First-principles data

| Crystal | Space group | System | experiment | Method | Result |
|---|---|---|---|---|---|
| AgThPO | P4/nmm | - | - | HSE06 hybrid DFT | calculated bandgap 0.4 eV |
| ZrGeS2Se2 | P-3m1 | - | - | rVV10 | ρ 4.539 g cm⁻³; nearest-neighbor distance averaged over all atoms 2.606 Å; lattice parameter a 3.686 Å; unit-cell parameter c 12.00 Å; Zr-site bond length averaged over the 6 nearest neighbours 2.587 Å |
| ordered Sn0.5Ge0.5Se0.5S0.5 | P21/m | (1 0 0) surface plane | - | r2SCAN+rVV10 | surface energy 0.2 J/m² |
| BaCaPt2O6 | Amm2 | - | - | DD-r2SCANH | calculated smallest direct gap 2.616 eV |
| L10 MnPd | P4/mmm | -2.25% uniaxial strain along [110] | unstrained MnPd (P4/mmm): volume 14.84 Å³/atom (diffraction) | TM | cell volume per atom 14 Å3/atom |
| EuSrBr2F2 | P4mm | - | - | r2SCAN+rVV10 | distance to the convex hull 0.0 meV atom⁻¹; E_coh 4.89 eV per atom; ρ 5.70 g cm⁻³ |
| Pb2OICl | Cmme | - | - | r2SCAN+rVV10 | E_form -1.2 eV per atom |
| Ni16Zr6Ge7 | Fm-3m | - | - | r2SCAN meta-GGA | absorption cross section per particle volume (C_abs/V) for a small sphere immersed in water, 400 to 700 nm 15 μm²/μm³; absorption cross section per particle volume (C_abs/V) for a small sphere immersed in water, 700 to 1350 nm 5.6 μm²/μm³ |
| ZnSiO3 | Ibam | (100) surface, ending in half a plane of Zn over 2 O, from the bulk band edges | - | r2SCAN meta-GGA | surface electron affinity (EA) 2.5 eV |
| wolframite-type magnesium tungstate | - | Ti-for-W substitution, 1 of 8 replaced | undoped MgWO4 (wolframite, P2/c): band gap 4.06 eV (direct, optical absorption) | r2SCAN meta-GGA | calculated widest DOS gap near the Fermi level EF 2.463 eV; calculated energy gap between occupied and unoccupied states 0.990 eV |
| ordered CaAuIn1.5Ga0.5 | Cm | - | - | r2SCAN meta-GGA | stiffness coefficient c11 114 GPa; stiffness coefficient c12 40.2 GPa; stiffness coefficient c13 36.2 GPa; stiffness coefficient c22 120 GPa; stiffness coefficient c23 56.1 GPa; stiffness coefficient c33 95.4 GPa |
| ordered Cd0.25Zn0.75O | P-4m2 | (001) biaxial strain, ε = -0.75% | Cd0.25Zn0.75O (alloy, P63mc): band gap 2.46 eV (film, near-band-edge luminescence) | HSE06 hybrid DFT | calculated smallest direct gap 1.799 eV; median of the energy distribution of optical transitions 9.309 eV; elastic strain energy 0.455 meV atom⁻¹; half-trace of the in-plane stress tensor (compression negative) -0.688 GPa |
| ordered MgSn0.5Si0.5As2 | I-4 | (100) biaxial strain, ε = +2% | - | DFT (PBEsol) | orientationally averaged effective hole mass (harmonic average) 0.182 m₀; median of the energy distribution of optical transitions 3.419 eV; elastic strain energy 4.376 meV atom⁻¹; half-trace of the in-plane stress tensor (compression negative) 1.359 GPa |
| Sn2Al2Se5 | C2/m | - | - | r2SCAN+rVV10 | G 10.4 GPa; Young's modulus of elasticity 28.0 GPa; Poisson's ratio (μ) 0.34; ρ 4.35 g cm⁻³; bulk modulus under hydrostatic loading 27.9 GPa; A^U 1.9 |
| LiCa7Ge3H3 | Pnma | interstitial H | - | r2SCAN with HSE06 band edges | ε(+/-) − Ev 0.49 eV; Ec − ε(+/-) 0.75 eV |
| calcium zirconium selenide (CaZrSe3) | P63/mmc | - | - | r2SCAN+rVV10 | ⟨V_Bader⟩(Ca) 17.5 Å3; ⟨V_Bader⟩(Zr) 12.8 Å3; ⟨V_Bader⟩(Se) 34.1 Å3 |
| Y2CN3Br | Cmmm | - | - | r2SCAN meta-GGA | nearest-neighbour C–N distance 1.23 Å; nearest-neighbour Y–N distance 2.19 Å; nearest-neighbour Y–Br distance 3.17 Å |
| SnInCu | R-3m | - | - | PET-OMat-S (machine-learned potential) | minimum optical phonon frequency ω_min at the Γ point (imaginary modes negative) 51.31 cm^-1 |
| Hf6N | P-31c | - | - | r2SCAN meta-GGA | resistivity–mean free path product along the worst axis 33.2 ×10⁻¹⁶ Ω m² |
| Mn2C | Pnnm | (1 1 1) surface plane | - | DFT (PBEsol) | surface energy 2.6 J/m² |
| C3H6NNaO4 | P21/c | - | - | r2SCAN+rVV10 | unsigned quadrupole coupling constant (QCC) of N 5.90 MHz; frequency of the uppermost N NQR line 5.10 MHz |
| Cu2RuTa | I4/mmm | - | - | r2SCAN meta-GGA | Ta 5d orbital occupancy per atom 4.0; barycentre of the filled part of the Ta 5d band referenced to the Fermi energy -3.41 eV; Ru 4d orbital occupancy per atom 7.5; barycentre of the filled part of the Ru 4d band referenced to the Fermi energy -2.90 eV; Cu 3d orbital occupancy per atom 9.7; barycentre of the filled part of the Cu 3d band referenced to the Fermi energy -3.44 eV |
| Zn2Cu3La | P6/mmm | - | - | r2SCAN meta-GGA | calculated bandgap 0.0 eV |
| Gd2Ge2O7 | P41212 | at 300 K | - | r2SCAN meta-GGA | median mean free path of heat-carrying phonons 32 nm; median heat-carrier speed 2.3 km s⁻¹; median phonon scattering time for heat-carrying modes 12 ps |